Computed values

Compound & Symmetry & Case & Functional & Remark & Result & experiment \\
\hline
TiFe14Ga & Cmmm & - & r²SCAN & - & maximum local magnetic moment 2.82 μB; saturation magnetic polarisation J$_s$ 2.07 T; magnitude of the spin polarization at the Fermi level 28 % & - \\
Li4SnSe4 & Pnma & - & r²SCAN & - & mean atomic volume 23.0 Å^3/atom & volume 22.50 Å³/atom (173 K, diffraction) \\
Ag$_2$CdGeS$_4$ & Pna2$_1$ & (310) facet & r²SCAN & perhaps lowered by a distortion & surface energy 0.33 J/m^2 & - \\
Nb$_2$SnC (niobium tin carbide) & C2/m & - & r²SCAN & - & ratio of absorption cross-section to particle volume for a small sphere suspended in water at wavelengths of 400 to 700 nm 13 μm²/μm³; ratio of absorption cross-section to particle volume for a small sphere suspended in water at wavelengths of 700 to 1350 nm 5.9 μm²/μm³ & - \\
BaGaAlO4 & C2 & - & r²SCAN & signs depend on the cell's orientation & r32 (ionic) -1.76 pm/V; r43 (ionic) -1.44 pm/V; r61 (ionic) 0.99 pm/V; r22 (ionic) -1.34 pm/V; r52 (ionic) 0.76 pm/V; r41 (ionic) 0.75 pm/V & - \\
AlRuO$_3$ & P2$_1$/c & - & r²SCAN & - & crystallographic density D$_x$ 6.07 g/cm3; signed distance to the hull of all other phases (positive above) 95 meV/atom; atomization energy per atom 5.78 eV/atom; DOS(E$_F$) 0.19 per eV per atom & - \\
C$_{14}$H$_{10}$CdN$_6$O$_6$ & C2/c & - & r²SCAN+rVV10 & - & mean atomic volume 10.7 Å^3/atom & - \\
CaLa$_3$Pd$_{12}$ & P4/mmm & - & r²SCAN & - & d$_{NN}$(Ca–Pd) 2.91 Å; shortest Pd–Pd bond length 2.91 Å; d$_{NN}$(La–Pd) 2.93 Å & - \\
CaAuZn & Pnma & - & HSE & - & mean atomic volume 21.8 Å^3/atom & - \\
Cd(SH)Cl & Pmn21 & - & r²SCAN & - & formation energy relative to the convex hull 0.0 meV/atom; atomization energy per atom 2.71 eV/atom; crystallographic density D$_x$ 3.81 g/cm3 & - \\
CaZrV$_2$O$_8$ & I$\bar{4}$m2 & - & r²SCAN & - & m$_e$* in the ab plane 1.1 m0; electron effective mass along c 0.87 m0 & - \\
elpasolite Cs$_2$NaErCl$_6$ & - & vacancy on the sodium sublattice (V$_\text{Na}$) & r²SCAN+rVV10 with HSE06 band edges & further charges may be stable & emission linewidth at 300 K for electron capture by the 0 charge state 0.75 eV & - \\
NiP$_4$O$_{11}$ (nickel ultraphosphate) & P$\bar{1}$ & - & r²SCAN+U & - & bulk modulus divided by modulus of rigidity 1.04; speed of longitudinal sound waves 5.51 km/s; shear wave velocity 3.58 km/s; mean acoustic wave velocity 3.92 km/s; θ$_D$ 507 K; minimum lattice thermal conductivity 1.3 W m⁻¹ K⁻¹ & - \\
TaPt3 & P21/m & - & r²SCAN & - & crystallographic density D$_x$ 20.40 g/cm3; signed distance to the hull of all other phases (positive above) -78 meV/atom; atomization energy per atom 7.02 eV/atom; DOS(E$_F$) 0.32 per eV per atom & - \\
ordered ZnGe$_{0.5}$Si$_{0.5}$N$_2$ & P2$_1$ & at T = 300 K & r²SCAN & - & a-axis lattice thermal conductivity of a single 100 nm grain 10 W m⁻¹ K⁻¹; lattice thermal conductivity along the b axis within a single 100 nm grain 13 W m⁻¹ K⁻¹; lattice thermal conductivity along the c axis within a single 100 nm grain 11 W m⁻¹ K⁻¹ & - \\
Ti$_3$N & R$\bar{3}$c & (0001) facet, outermost layer a half layer of N, subsurface 3 Ti & r²SCAN & - & tensile surface stress τ averaged over in-plane directions 0.9 N/m & - \\
CsLaS$_2$ & P6$_3$/mmc & - & r²SCAN & - & lowest optical-branch frequency at the BZ center (negative for an imaginary mode) 36.01 cm⁻¹ & - \\
Al$_2$SSe$_2$ & Imm2 & - & GGA-PBEsol & - & theoretical widest gap in the density of states around E$_F$ 2.084 eV; theoretical energy of the lowest unoccupied state relative to the highest occupied state 2.084 eV & - \\
Zn$_2$(O$_2$)F$_4$ & Cm & - & r²SCAN+rVV10 shifted to the HSE06 gap & - & absorption threshold for vertical transitions at α = 1 μm⁻¹ 4.82 eV; theoretical absorption threshold measured from the band-gap energy 0.18 eV; absorption threshold for vertical transitions at α = 10 μm⁻¹ 5.14 eV; direct absorption coefficient at 589 nm 0.00 per μm; photovoltaic efficiency limit of a 0.5 μm film from direct optical transitions 0.0 % & - \\
orthorhombic magnesium metasilicate perovskite & - & (120) facet, outermost layer O, subsurface O and MgO, from the bulk band edges & HSE & - & surface electron affinity χ 0.26 eV & - \\
Mo$_2$FeB$_2$ (molybdenum iron boride) & P4/mbm & - & r²SCAN & - & mean atomic volume 10.5 Å^3/atom & volume 10.60 Å³/atom (diffraction) \\
MoNiPt$_2$ & I4/mmm & - & r²SCAN & - & Curie temperature 59 K; magnetic transition temperature (MFA) 70 K; Weiss temperature 70 K; magnon bandwidth W 168 meV & - \\
Rh2PtGe4 & C2/m & - & r²SCAN & - & elastic stiffness constant C$_{44}$ 69.4 GPa; elastic stiffness constant C$_{55}$ 86.5 GPa; elastic stiffness constant C$_{66}$ 89.7 GPa; elastic stiffness constant C$_{15}$ -16.1 GPa; elastic stiffness constant C$_{25}$ -3.7 GPa; elastic stiffness constant C$_{35}$ -6.0 GPa & - \\
Sr2GaSi & P21/m & - & r²SCAN & - & average Sr Bader charge 1.31 e; average Ga Bader charge -1.09 e; average Si Bader charge -1.53 e & - \\
SrAgAsO4 & Cmcm & - & HSE & - & theoretical band gap 3.12 eV & - \\
La$_4$O$_3$N & Cmmm & - & r²SCAN & - & density of electronic states at ε$_F$ 0.38 per eV per atom & - \\
Sr$_2$YAg$_5$S$_6$ & C2/m & zirconium atom occupying an yttrium lattice site (Zr$_\text{Y}$) & r²SCAN with HSE06 band edges & further charges may be stable & (0/1+) level relative to the valence band maximum 1.56 eV; donor ionization energy (0/1+) 0.73 eV & - \\
YVOSe$_2$ & C2/m & at T = 300 K & r²SCAN & - & frequency at which the normalised accumulated lattice thermal conductivity reaches 50% 59 cm⁻¹; frequency at which the normalised accumulated lattice thermal conductivity reaches 90% 152 cm⁻¹ & - \\
Ca3SbTe & Cmce & - & r²SCAN+rVV10 & - & elastic stiffness constant C$_{44}$ 27.9 GPa; elastic stiffness constant C$_{55}$ 29.4 GPa; elastic stiffness constant C$_{66}$ 24.9 GPa & - \\
film of V$_2$C on 3C-SiC(110) & - & - & r²SCAN with HSE06 band edges & this method failed its lab check & Φ$_{Bn}$ 0.50 eV; Φ$_{Bp}$ 1.72 eV & - \\
C6H6ClN3 & P21/c & - & r²SCAN+rVV10 & - & main component V$_{zz}$ of the EFG tensor at Cl -2.95 ×10²¹ V/m²; η$_Q$(Cl) 0.31; magnitude of the Cl quadrupole coupling constant 5.83 MHz; highest-frequency Cl NQR line 2.96 MHz & - \\
CrTa2Se4 & C2/m & - & r²SCAN & - & formation enthalpy -0.85 eV/atom & - \\